DFT results

Ti2NbMo3 (space group Pm)
functional: DFT-HSE06
cell volume per atom: 16 Å3/atom

La4RhIrSe2 (space group P2/m)
functional: r2SCAN+rVV10
first-neighbor distance r(La–Ir): 2.90 Å
first-neighbor distance r(La–Rh): 2.91 Å
first-neighbor distance r(La–Se): 3.13 Å

ZrCuAs2 (space group I4/mmm)
functional: DFT-r2SCAN
maximum ρλ over the transport axes: 38.1 ×10⁻¹⁶ Ω m²

HfCs$_2$I$_2$Br$_4$ (space group I4/mmm)
functional: r2SCAN+rVV10
energy above the ground-state hull: 7 meV/atom
cohesive energy (E$_{coh}$): 3.66 eV atom⁻¹
crystal density: 4.97 g/cm^3
SOC-corrected formation energy: -1.756 eV atom⁻¹

AlTc (space group P4/nmm)
functional: phonons alone in r2SCAN, at 300 K
electron MFP at 300 K (r²SCAN, incl. SOC correction if any): 28.5 nm
phonon contribution to the electrical resistivity at 300 K: 24.01 uOhm cm

Nb$_2$Mg$_2$CSe$_2$Cl$_2$ (space group P-3m1)
functional: optB86b-vdW
formation energy: -1.2 eV atom⁻¹

BaTaF7 (space group Pa-3), W on Ta's site
functional: DFT-HSE06
(+1/0) thermodynamic transition level above the valence band edge: 4.69 eV
(+1/0) thermodynamic transition level below the conduction band edge: 3.37 eV
(0/-1) thermodynamic transition level above the valence band edge: 6.09 eV
(0/-1) thermodynamic transition level below the conduction band edge: 1.97 eV

CuGeF$_6$ (space group P-1)
functional: DFT-r2SCAN
shear modulus μ: 29.1 GPa
E-modulus: 69.2 GPa
Poisson ratio: 0.19
crystal density: 4.44 g/cm^3
bulk modulus B: 32.3 GPa
elastic anisotropy (universal index): 2.5

Ruddlesden–Popper Cs2SnI2Cl2 (space group I4/mmm)
functional: HSE06 with spin–orbit coupling
intrinsic conductivity per unit relaxation time (σ/τ) at T = 900 K: 8.8e-05 ×10¹⁸ per Ω m s

Al$_9$TaSc$_2$ (space group P4/mmm)
functional: DFT-r2SCAN
real part of the relative permittivity at 633 nm: -3.2
imaginary part of the dielectric function at 633 nm: 19

NdP$_5$ (10-1) (space group P2$_1$/m)
functional: DFT-r2SCAN
surface energy σ: 0.8 J/m^2

glassy Si–Zr–O (27.7 at.% Si, 5.7 at.% Zr and 66.7 at.% O)
functional: r2SCAN+rVV10
remark: a learned potential made the glass
mass per unit volume: 2.662 g/cm^3
E-modulus: 70.450 GPa
mean number of nearest neighbours around a cation: 4.233
average bond length: 1.710 Å
energy of formation ΔE$_f$: -3.054 eV atom⁻¹

Er2Ni2Al (space group Immm)
functional: DFT-r2SCAN
free-carrier plasma energy without interband screening: 4.10 eV
lowest bare plasma energy over all polarisations: 2.80 eV
lowest volume plasmon energy E$_p$: 14.73 eV
−ε$_1$/ε$_2$ at 633 nm: 0.13
percentage of solar radiation absorbed by an opaque slab: 39 %
visible light transmittance of a 10 nm film: 26 %

C14H13IN2PdS (space group P-1)
functional: r2SCAN+rVV10
effective electron mass at 7° to the a direction: 7.5 m0
effective mass m$_n$* for electrons 16° away from the c axis: 29 m0

CdSb$_2$O$_6$ (space group P-31m)
functional: a search for surface states (r2SCAN)
calculated extent of unoccupied surface states into the band gap: 0.00 eV
calculated intrusion of filled surface bands into the bulk gap: 0.22 eV
calculated part of the energy gap E$_g$ taken up by surface states: 0.22 eV

aluminium orthophosphate (space group Fddd)
functional: DFT-r2SCAN
cell volume per atom: 21 Å3/atom
experiment: AlPO4 (P3121): volume = 12.89 Å³/atom (diffraction)

V$_4$Ca$_3$SrO$_{12}$ (space group Pm)
functional: r2SCAN+U
single-crystal elastic constant C11: 302 GPa
single-crystal elastic constant C12: 139 GPa
single-crystal elastic constant C13: 120 GPa
single-crystal elastic constant C22: 274 GPa
single-crystal elastic constant C23: 117 GPa
single-crystal elastic constant C33: 307 GPa

ZrSc$_3$O (space group P4/mmm)
functional: DFT-r2SCAN
net magnetic moment μ: 0.0 μ_B/atom

Ti4NbC4 (space group I4/m)
functional: DFT-r2SCAN
shear modulus μ: 159 GPa
E-modulus: 384 GPa

LiKSe (space group P4/nmm)
functional: DFT-r2SCAN
m$_h$ (∥ ab): 0.94 m0

spinel magnesium thioaluminate, at 600 K
functional: DFT-r2SCAN
cutoff frequency for 50% of the phonon heat transport: 77 cm⁻¹
cutoff frequency for 90% of the phonon heat transport: 241 cm⁻¹

Fe5NiPt2 (space group Pbam)
functional: r2SCAN with spin–orbit coupling
spin contribution to the magnetization: 1.85 T

ZrHfCa$_2$N$_4$ (space group P2/m), at 300 K
functional: DFT-r2SCAN
cubic anharmonic force as a percentage of the harmonic force at classical thermal displacements: 11
four-phonon percentage of the total scattering rate of heat-carrying phonons: 9
100 × κ$_C$/(κ$_P$ + κ$_C$): 4

chromous orthosilicate (space group Fddd)
functional: derived from the RPA on the spins' coupling (on r2SCAN+U's orbitals)
E$_{FM}$ − E$_{AFM}$ for the lowest antiparallel configuration (RPA): 176 meV per magnetic atom

ZnCuPt$_2$ (space group P4/mmm)
functional: DFT-HSE06
remark: doubtful: the average over energy may be far from the value at the Fermi level itself, and can even change the other way
DOS within ~0.4 eV of E$_F$: 0.294 states/eV per atom

Hf$_3$Te (space group C2/m)
functional: DFT-r2SCAN
cell volume per atom: 27 Å3/atom

Co$_2$YB$_2$ (space group I4/mmm)
functional: DFT-r2SCAN
single-crystal elastic constant C11: 359 GPa
single-crystal elastic constant C12: 99.3 GPa
single-crystal elastic constant C13: 77.8 GPa
single-crystal elastic constant C33: 213 GPa
single-crystal elastic constant C44: 101 GPa
single-crystal elastic constant C66: 162 GPa

AsS2 (space group C2)
functional: r2SCAN+rVV10 and r2SCAN
Fröhlich coupling constant α for electrons: 0.858
electron polaron binding energy: 26 meV
polaron-renormalized electron effective mass: 1.5 m0
Fröhlich α (holes): 0.604
binding energy E$_{pol}$ of a hole polaron: 18 meV
hole polaron effective mass: 0.71 m0

WTaAl6 (space group C2/m)
functional: DFT-r2SCAN
cell volume per atom: 15 Å3/atom

MoTeS/ZrS$_2$ vdW heterojunction
functional: r2SCAN+rVV10 with HSE06 band edges
CBM of the top layer relative to the bottom layer: 0.244 eV

RhNbSi (space group F-43m)
functional: rSCAN
calculated band gap: 0.6 eV

EuN3O9 (space group P21/c)
functional: r2SCAN+rVV10
μ_Eu: 6.04 μ_B